DFT results

- Mg3Sb2 (space group P-3m1), at 3 GPa: PBEsol lowest ω_opt(Γ) (< 0 if imaginary) 79.88 cm^-1, mean coefficient of linear thermal expansion at T = 300 K 12.69 ppm/°C, average Grüneisen parameter at 300 K 1.374, heat capacity at 300 K under constant pressure 119.05 J/(mol K), entropy (298.15 K) 175.55 J/(mol K); vs experiment: Mg3Sb2 (P-3m1) at ambient pressure: linear thermal expansion coefficient 22.3 10⁻⁶/K (polycrystal, 300 to 773 K, dilatometry), heat capacity 124 J/(mol K) (298 K); Mg3Sb2 (hexagonal, P-3m1) at ambient pressure: standard entropy 136.6 J/(mol K) (298 K)
- NbP2 (space group C2/m): PBEsol, quasi-harmonic to first order, at constant pressure heat capacity at constant pressure at 300 K by PBEsol 64.5 J/(mol K)
- tetragonal IrLaSi₃ (space group I4mm): PET-OMAD-S (machine-learned potential) lowest ω_opt(Γ) (< 0 if imaginary) 102.5 cm^-1, mean coefficient of linear thermal expansion at T = 300 K 12.02 ppm/°C, average Grüneisen parameter at 300 K 2.079, heat capacity at 300 K under constant pressure 115.50 J/(mol K), entropy (298.15 K) 151.40 J/(mol K); vs experiment: heat capacity 106 J/(mol K) (BaNiSn3-type tetragonal, ceramic, 300 K, relaxation calorimetry)
- cubic GaNi₂Hf (space group Fm3̄m): PBEsol lowest ω_opt(Γ) (< 0 if imaginary) 118.8 cm^-1, mean coefficient of linear thermal expansion at T = 300 K 11.88 ppm/°C, average Grüneisen parameter at 300 K 2.134, heat capacity at 300 K under constant pressure 99.48 J/(mol K), entropy (298.15 K) 146.80 J/(mol K)
- tetragonal TeO₂ (space group P4̄2₁m): a learned potential, harmonic, at constant volume, on a structure that the potential relaxed and DFT didn't harmonic phonon heat capacity at 298 K calculated with a machine-learned potential 58.2 J/(mol K); vs experiment: TeO2 (P41212): heat capacity 16 cal/(mol K) (298 K)
- ScPtBi (space group F-43m): PBEsol, harmonic upper bound over lower bound of the lowest phononic bandgap from DFT-PBEsol (taken as 1 without a gap) 1.07, PBEsol zero-point energy 25.7 meV/atom, PBEsol vibrational entropy S_vib at 298 K 114.9 J/(mol K), harmonic Cv(298 K) from PBEsol 71.7 J/(mol K)
- tetragonal BiKOSe (space group P4/nmm): PBEsol, harmonic ratio of top to bottom frequency of the first phononic bandgap calculated with PBEsol (set to 1 when there is no gap) 2.31, PBEsol zero-point energy 27.6 meV/atom, PBEsol vibrational entropy S_vib at 298 K 160.8 J/(mol K), harmonic Cv(298 K) from PBEsol 93.6 J/(mol K)
- cubic BiPd₆Pm (space group Fm3̄m): PBEsol, harmonic upper bound over lower bound of the lowest phononic bandgap from DFT-PBEsol (taken as 1 without a gap) 1, PBEsol zero-point energy 20.9 meV/atom, PBEsol vibrational entropy S_vib at 298 K 337.6 J/(mol K), harmonic Cv(298 K) from PBEsol 194.4 J/(mol K)
- tetragonal Cu₂Ge₃As₄ (space group I4̄m2): a learned potential, quasi-harmonic to first order, at constant pressure, on a structure that the potential relaxed and DFT didn't heat capacity at constant pressure at 300 K by a learned potential 210.6 J/(mol K)
- tetragonal NiLi₂H₄ (space group I4/mmm): PBEsol, harmonic upper bound over lower bound of the lowest phononic bandgap from DFT-PBEsol (taken as 1 without a gap) 1.04, PBEsol zero-point energy 123.3 meV/atom, PBEsol vibrational entropy S_vib at 298 K 86.1 J/(mol K), harmonic Cv(298 K) from PBEsol 98.7 J/(mol K)
- YRu3B2 (space group P6/mmm): PET-OMAD-S (machine-learned potential) mean coefficient of linear thermal expansion at T = 300 K 7.931 ppm/°C, average Grüneisen parameter at 300 K 1.976, heat capacity at 300 K under constant pressure 127.92 J/(mol K), entropy (298.15 K) 154.20 J/(mol K)
- zircon-type LuPO₄ (space group I4₁/amd), external pressure of 6 GPa: PBEsol lowest ω_opt(Γ) (< 0 if imaginary) 86.65 cm^-1, mean coefficient of linear thermal expansion at T = 300 K 3.086 ppm/°C, average Grüneisen parameter at 300 K 0.697, heat capacity at 300 K under constant pressure 99.48 J/(mol K), entropy (298.15 K) 96.66 J/(mol K); vs experiment: LuPO4 (I41/amd) at ambient pressure: heat capacity 99.72 J/(mol K) (298.15 K, fit to adiabatic and drop calorimetry), standard entropy 99.72 J/(mol K) (298.15 K, adiabatic calorimetry); LuPO4 (zircon, I41/amd) at ambient pressure: linear thermal expansion coefficient 6.2 10⁻⁶/K (293 to 1273 K, dilatometer)
- cubic Li (space group Fm3̄m): PBEsol mean coefficient of linear thermal expansion at T = 300 K 36.59 ppm/°C, heat capacity at 300 K under constant pressure 23.44 J/(mol K), entropy (298.15 K) 26.26 J/(mol K); vs experiment: Li (Im-3m): standard entropy 29.1 J/(mol K) (298.15 K, evaluated compilation); Li (bcc, Im-3m): linear thermal expansion coefficient 46.6 10⁻⁶/K, heat capacity 24.77 J/(mol K) (293.15 K)
- rhombohedral ordered CoGe₀.₂₅Si₀.₇₅ (space group R3): PET-OMAD-S (machine-learned potential) lowest ω_opt(Γ) (< 0 if imaginary) 172.3 cm^-1, mean coefficient of linear thermal expansion at T = 300 K 9.634 ppm/°C, average Grüneisen parameter at 300 K 1.864, heat capacity at 300 K under constant pressure 44.16 J/(mol K), entropy (298.15 K) 44.90 J/(mol K)
- rock-salt SrO (space group Fm3̄m), external pressure of 12 GPa: PBE mean coefficient of linear thermal expansion at T = 300 K 7.329 ppm/°C, average Grüneisen parameter at 300 K 1.293, heat capacity at 300 K under constant pressure 44.08 J/(mol K), entropy (298.15 K) 49.64 J/(mol K); vs experiment: SrO (Fm-3m) at ambient pressure: heat capacity 45 J/(mol K) (298.15 K, evaluated compilation), standard entropy 54.9 J/(mol K) (298 K); SrO (NaCl type, Fm-3m): linear thermal expansion coefficient 13.7 10⁻⁶/K (mean coefficient on heating, labelled alpha-1000); SrO (rock-salt, Fm-3m) at ambient pressure: Grüneisen parameter 1.68 (thermodynamic, from thermal expansion, compressibility and specific heat)
- tetragonal GaInAg₂Te₄ (space group I4̄): PBEsol (remark: doubtful: differences from other cells or methods may come from unequal k-meshes, smearings or other settings) mean coefficient of linear thermal expansion at T = 300 K 6.318 ppm/°C, average Grüneisen parameter at 300 K 0.691, heat capacity at 300 K under constant pressure 194.64 J/(mol K), entropy (298.15 K) 367.20 J/(mol K)
- fluorite CdF₂: PET-OMAD-S (machine-learned potential) lowest ω_opt(Γ) (< 0 if imaginary) 217.8 cm^-1, mean coefficient of linear thermal expansion at T = 300 K 18.91 ppm/°C, average Grüneisen parameter at 300 K 2.107, heat capacity at 300 K under constant pressure 69.96 J/(mol K), entropy (298.15 K) 85.62 J/(mol K); vs experiment: linear thermal expansion coefficient 22 10⁻⁶/K (fluorite, single crystal, 295 K), Grüneisen parameter 2.446 (fluorite, 295 K), heat capacity 66 J/(mol K) (298 K), standard entropy 77.4 J/(mol K) (single crystal, 298 K)
- dolomite MgCaC₂O₆: PET-OMAD-S (machine-learned potential) lowest ω_opt(Γ) (< 0 if imaginary) 142.7 cm^-1, mean coefficient of linear thermal expansion at T = 300 K 8.582 ppm/°C, average Grüneisen parameter at 300 K 0.924, heat capacity at 300 K under constant pressure 158.1 J/(mol K), entropy (298.15 K) 160.6 J/(mol K); vs experiment: linear thermal expansion coefficient 10.3 10⁻⁶/K (dolomite, 293 to 473 K), Grüneisen parameter 1.087 (single crystal, 298 K, thermodynamic, with Hill average bulk modulus), heat capacity 157.5 J/(mol K) (298.15 K, evaluated compilation), standard entropy 155.2 J/(mol K) (298.15 K, evaluated compilation)
- Mo6Be2C7 (space group R3m): PBEsol, quasi-harmonic to first order, at constant pressure, with the electrons' part, if any heat capacity at constant pressure at 300 K by PBEsol 243 J/(mol K)
- orthorhombic AlIn₂P₃ (space group Imm2): PET-OMAD-S (machine-learned potential) lowest ω_opt(Γ) (< 0 if imaginary) 64.99 cm^-1, mean coefficient of linear thermal expansion at T = 300 K 4.129 ppm/°C, average Grüneisen parameter at 300 K 0.563, heat capacity at 300 K under constant pressure 132.48 J/(mol K), entropy (298.15 K) 174.06 J/(mol K)
- InN: PBEsol lowest ω_opt(Γ) (< 0 if imaginary) 83.73 cm^-1, mean coefficient of linear thermal expansion at T = 300 K 3.826 ppm/°C, basal-plane linear expansion coefficient α⊥ at 300 K 3.915 ppm/°C, CTE ∥ c at 300 K 3.650 ppm/°C, average Grüneisen parameter at 300 K 0.737, heat capacity at 300 K under constant pressure 39.32 J/(mol K); vs experiment: linear thermal expansion coefficient 3.8 10⁻⁶/K (wurtzite, 298 K), linear thermal expansion coefficient 3.8 10⁻⁶/K (in the basal plane, 295 K), linear thermal expansion coefficient 3 10⁻⁶/K (along c), heat capacity 41.8 J/(mol K) (wurtzite, 300 K)
- orthorhombic ZnCs₂O₂ (space group Ibam): PBEsol, harmonic, at constant volume harmonic Cv(298 K) from PBEsol 114.0 J/(mol K)
- orthorhombic SnZnN₂ (space group Pmc2₁), temperature: 50: PET-MAD, anharmonic (SCPH), on a structure that the potential relaxed and DFT didn't vibrational entropy at 50 K from SCPH with a machine-learning potential 5.2 J/(mol K), temperature above which the structure is dynamically stable by SCPH with a machine-learning interatomic potential 0.0 K
- Ga2InP3 (space group P3m1): PET-OMAD-S (machine-learned potential) lowest ω_opt(Γ) (< 0 if imaginary) 50.24 cm^-1, mean coefficient of linear thermal expansion at T = 300 K 3.942 ppm/°C, basal-plane linear expansion coefficient α⊥ at 300 K 3.574 ppm/°C, CTE ∥ c at 300 K 4.677 ppm/°C, average Grüneisen parameter at 300 K 0.503, heat capacity at 300 K under constant pressure 133.74 J/(mol K)